Computed values

DFT (r2SCAN) gives Y2IrPd3Ga4 in P-4m2 a B0 of 128 GPa.

DFT (r2SCAN) predicts that PbFCl-type SrClF has a B0 of 54 GPa. When it is measured, the bulk modulus is 61 GPa.

r2SCAN+rVV10 predicts that IrLa8Se4S3 in R-3m has a B0 of 75 GPa.

r2SCAN+rVV10 predicts that Zr5GeSb3 in P63/mcm has a B0 of 125 GPa.

vdW-DF3-opt2 gives CrLiGe2O6 in P2_1/c a B0 of 107 GPa.

DFT (r2SCAN) gives PdIrLaP2 in P4/nmm a B0 of 157 GPa.

HSEsol predicts that thiospinel Cr2ZnS4 has a B0 of 103 GPa. In the lab, it shows a bulk modulus of 96 GPa (300 K, synchrotron powder XRD in a diamond anvil cell with helium).

DFT (PBEsol) gives GaCo3Ge2 in P6/mmm a B0 of 174 GPa.

DFT (PBEsol) predicts that Ni2RuMgC in P4/mmm has a B0 of 211 GPa.

SevenNet-0 (machine-learned potential) predicts that HgAg2GeS3Te in Cm has a B0 of 40 GPa.

DFT (r2SCAN) predicts that Rh4FeCr3 in I4/mmm has a B0 of 192 GPa.

DFT (r2SCAN) predicts that Rh3MgY2 in P-3m1 has a B0 of 118 GPa.

PET-OMat-S (machine-learned potential) gives CuTi4Te8 in F-43m a B0 of 39 GPa.

DFT (r2SCAN) predicts that Ag2CuAlSe4 in I-4 has a B0 of 62 GPa.

DFT (r2SCAN) gives YMgAg2 in P63/mmc a B0 of 71 GPa.

DFT (r2SCAN) gives CuAu4Be in P4/mmm a B0 of 152 GPa.